Calculated properties

Zn2SeO7Te (P2_1) was studied in r2SCAN, where its bulk modulus equals 49 GPa. ZnCuNiY (R3m) was studied in r2SCAN, where its bulk modulus equals 92 GPa. K3O4Cl (I4/mmm) was studied in PBEsol, where its bulk modulus equals 22 GPa. Within r2SCAN, Zn3CrN4 (Pmn21) is found to have a bulk modulus of 169 GPa. Within r2SCAN, ScCuBa2O4 (P4/mmm) is found to have a bulk modulus of 97 GPa. NiTiB3 (Cmcm) was studied in r2SCAN, where its bulk modulus equals 260 GPa. Within r2SCAN, ZnRh6Fe5 (Immm) is found to have a bulk modulus of 212 GPa. CaSrLi2Sb2 (P-3m1) was studied in PBEsol, where its bulk modulus equals 38 GPa. Within r²SCAN+U, TaSnCrO6 (P-31c) is found to have a bulk modulus of 199 GPa. neighborite (sodium magnesium fluoride) was studied in r²SCANh, where its bulk modulus equals 79 GPa. Measurements on it find a bulk modulus of 81 GPa (orthorhombic perovskite, powder, XRD equation of state). GaHf2N (P6_3/mmc) was studied in r²SCAN+rVV10, where its bulk modulus equals 176 GPa. Within PET-OMat-S (machine-learned potential), InGa4Al2As7 (R3m) is found to have a bulk modulus of 59 GPa. Within r²SCAN+U, Al3FeCu4O8 (P-3m1) is found to have a bulk modulus of 177 GPa. Within r2SCAN, PdNi3Y2Ge4 (P-4m2) is found to have a bulk modulus of 132 GPa. Tl2CdGeTe4 (I-42m) was studied in r²SCAN+rVV10, where its bulk modulus equals 27 GPa. zinc aluminum selenide (Fd-3m) was studied in r2SCAN, where its bulk modulus equals 76 GPa. In experiments on ZnAl2Se4 (defect chalcopyrite, I-4), the bulk modulus is 43.7 GPa (second-order Birch-Murnaghan fit, high-pressure X-ray diffraction).